Simulation summary

HSE06 hybrid DFT run on Rb3AsSe4 (space group Pnma) finished: calculated smallest direct gap = 2.31 eV, calculated electronic band gap E_g with SOC included = 2.30 eV
HSE06 hybrid DFT run on InNiLa3S7 (space group P6_3) finished: calculated smallest direct gap = 3.03 eV
r²SCAN+rVV10 run on C15H17F2NO (space group P-1) finished: calculated smallest direct gap = 3.77 eV
r2SCAN meta-GGA run on potassium strontium carbonate fluoride (KSr(CO3)F) (space group P-6m2) finished: calculated smallest direct gap = 4.72 eV; vs expt.: optical gap 6.36 eV (single crystal, UV transmission cut-off wavelength)
HSE06 hybrid DFT run on TlPuSe2 (space group P63/mmc) finished: calculated smallest direct gap = 2.55 eV
HSE06 hybrid DFT run on VMg2LaN4 (space group Pmn2_1) finished: calculated smallest direct gap = 3.53 eV, calculated electronic band gap E_g with SOC included = 3.48 eV
HSE06 hybrid DFT run on BaAgS2O8 (space group P-1) finished: calculated smallest direct gap = 2.16 eV
GW (G0W0 from r²SCAN) run on Sr4As2O (space group I4/mmm) finished: calculated smallest direct gap = 2.46 eV, QP weight at the VBM = 0.76, quasiparticle renormalization factor Z at the CBM = 0.79, calculated electronic band gap E_g with SOC included = 2.32 eV, calculated lowest direct bandgap including spin-orbit interaction = 2.38 eV
r2SCAN meta-GGA run on MgSiO3 (space group Pna21) finished: calculated smallest direct gap = 5.68 eV; vs expt.: MgSiO3 (enstatite, Pbca): band gap 8.8 eV (300 K, normal-incidence specular reflectance)
HSE06 hybrid DFT run on BiLaSe3 (space group Cmcm) finished: calculated smallest direct gap = 1.39 eV, calculated electronic band gap E_g with SOC included = 0.43 eV, calculated lowest direct bandgap including spin-orbit interaction = 0.43 eV
HSE06 hybrid DFT run on ScSbO4 (space group P21/c) finished: calculated smallest direct gap = 4.09 eV, calculated electronic band gap E_g with SOC included = 4.09 eV, calculated lowest direct bandgap including spin-orbit interaction = 4.09 eV
HSE06 hybrid DFT run on Th3P4-type Th3As4 finished: calculated smallest direct gap = 0.74 eV; vs expt.: band gap 0.43 eV (experimental value quoted from the Gmelin handbook)
HSE06 hybrid DFT run on MnV2Se4 (space group C2/m) finished: calculated smallest direct gap = 1.20 eV
HSE06 hybrid DFT run on GaCuSeS (space group Cc) finished: calculated smallest direct gap = 1.74 eV, calculated electronic band gap E_g with SOC included = 1.72 eV; vs expt.: GaCuSeS (I-42d): band gap 2.08 eV (experimental value quoted from Samanta), optical gap 1.92 eV (temperature not clearly stated, probably 77 K, absorption)
HSE06 hybrid DFT run on Bi2Se2Cl7 (space group P4/n) finished: calculated smallest direct gap = 2.23 eV
HSE06 hybrid DFT run on InLaSrO4 (space group Pca2_1) finished: calculated smallest direct gap = 4.31 eV, calculated electronic band gap E_g with SOC included = 4.31 eV
HSE06 hybrid DFT run on PrPS (space group Pnma) (remark: 4f levels left out) finished: calculated smallest direct gap = 1.24 eV
HSE06 hybrid DFT run on Y6TeS12 (space group R-3) finished: calculated smallest direct gap = 0.18 eV, calculated electronic band gap E_g with SOC included = 0.16 eV, calculated lowest direct bandgap including spin-orbit interaction = 0.16 eV
HSE06 hybrid DFT run on Cs5RbIn2Bi2As2 (space group C2) finished: calculated smallest direct gap = 0.92 eV, calculated electronic band gap E_g with SOC included = 0.61 eV
r2SCAN meta-GGA run on LiScTiO4 (space group Imma) finished: calculated smallest direct gap = 2.98 eV
B3LYP run on vysotskite (PdS) (space group P42/m) finished: calculated smallest direct gap = 1.35 eV; vs expt.: band gap 1.6 eV
HSE06 hybrid DFT run on Sn2O4C (space group P2_12_12_1) finished: calculated smallest direct gap = 4.33 eV, calculated electronic band gap E_g with SOC included = 4.09 eV, calculated lowest direct bandgap including spin-orbit interaction = 4.26 eV
HSE06 hybrid DFT run on SnLi2SiS4 (space group I-42m) finished: calculated smallest direct gap = 2.58 eV
r²SCAN+U run on CoCs3O4 (space group P2_13) finished: calculated smallest direct gap = 1.78 eV